crystal, space group, theory, remark, result, experimental value
monoclinic TiV2O6, "Cm, monoclinic", r2SCAN+U, -, Weiss constant θ 13 K, -
monoclinic Na4FeSbO6, "C2, monoclinic", r2SCAN+U, -, Weiss constant θ -16 K, -
trigonal NiZrTeO6, "P-31c, trigonal", r2SCAN+U, -, Weiss constant θ -15 K, -
Gd3TaO7, P-1, r2SCAN, -, Weiss constant θ -19 K, -
NiSbS, Pmn21, r2SCAN, -, Weiss constant θ 131 K, -
orthorhombic Ni3OF5, "Pmn21, orthorhombic", r2SCAN+U, -, Weiss constant θ 107 K, -
perovskite gadolinium chromite, -, r2SCAN, -, Weiss constant θ -79 K, Curie-Weiss temperature -20 K (magnetic susceptibility)
tetragonal Ca8Mn5Ti3O24, "P4/mmm, tetragonal", r2SCAN, -, Weiss constant θ -352 K, -
hexagonal FrCr3Se3, "P63/m, hexagonal", r2SCAN, -, Weiss constant θ -1430 K; width of the magnon spectrum 222 meV; lowest magnon velocity 7.0 km/s, -
triclinic C4H8CoO7, "P-1, triclinic", r2SCAN+U+rVV10, -, Weiss constant θ 2.0 K, -
SrTcF6, R-3m, r2SCAN, -, Weiss constant θ -0.43 K, -
tetragonal ZrFeAl5, "P4/mmm, tetragonal", r2SCAN, "The state that began with all its spins parallel has lost its moments, and lies 43 meV per spin above this order in r2SCAN, which is far less than parallel spins do in the model. So its spins don't follow the model, and none of these values can be relied on", Weiss constant θ -244 K, -
LaCo4Ga8, I4/mmm, r2SCAN, -, Weiss constant θ 602 K, -
monoclinic FePtCl6, "C2/c, monoclinic", r2SCAN+U+rVV10, -, Weiss constant θ -3.9 K, -
Na2MnGaF7, P3121, r2SCAN+U, -, Weiss constant θ -20 K, -
NbVNiRh, Pmmm, r2SCAN, "The state that began with all its spins parallel has lost its moments, and lies 23 meV per spin above this order in r2SCAN, which is far less than parallel spins do in the model. So its spins don't follow the model, and none of these values can be relied on", Weiss constant θ -185 K, -
monoclinic MnZrS3, "P21/m, monoclinic", r2SCAN, -, Weiss constant θ -221 K, -
monoclinic Tl2ReF7, "C2/c, monoclinic", r2SCAN, -, Weiss constant θ 0.97 K, -
monoclinic K3CrRh2Se6, "C2/m, monoclinic", r2SCAN, -, Weiss constant θ -11 K, -
monoclinic GdSbAt6, "C2, monoclinic", r2SCAN+rVV10, -, Weiss constant θ -1.2 K, -
SrBi4Fe5O15, P1, r2SCAN, -, Weiss constant θ -625 K, -
trigonal Cs2NaCrH6, "P-3m1, trigonal", r2SCAN, -, Weiss constant θ -3.9 K, -
monoclinic AgZr2TeO8, "C2/m, monoclinic", r2SCAN, -, Weiss constant θ -142 K, -
trigonal RbNaTcBr6, "P-31c, trigonal", r2SCAN+rVV10, -, Weiss constant θ -16 K, -
monoclinic CrRe2O8, "C2/m, monoclinic", r2SCAN, -, Weiss constant θ -192 K, -
monoclinic RaGdAgS3, "C2/m, monoclinic", r2SCAN+rVV10, -, Weiss constant θ -12 K, -
monoclinic AgSnTeO6, "C2/c, monoclinic", r2SCAN, -, Weiss constant θ -96 K, -
CaV2O4, R3m, r2SCAN+U, -, Weiss constant θ -77 K, "CaV2O4 (Pnma): Curie-Weiss temperature -418 K (from the magnetic susceptibility, on a single crystal)"
trigonal Rb3NaRu2O8, "P-3m1, trigonal", r2SCAN, -, Weiss constant θ -30 K, -
monoclinic CaMnCl6, "C2, monoclinic", r2SCAN+U+rVV10, -, Weiss constant θ 6.8 K, -
tetragonal KLiMnI4, "I-4, tetragonal", r2SCAN+U+rVV10, -, Weiss constant θ -6.0 K, -
CrSe2, R3m, r2SCAN, -, Weiss constant θ -896 K, -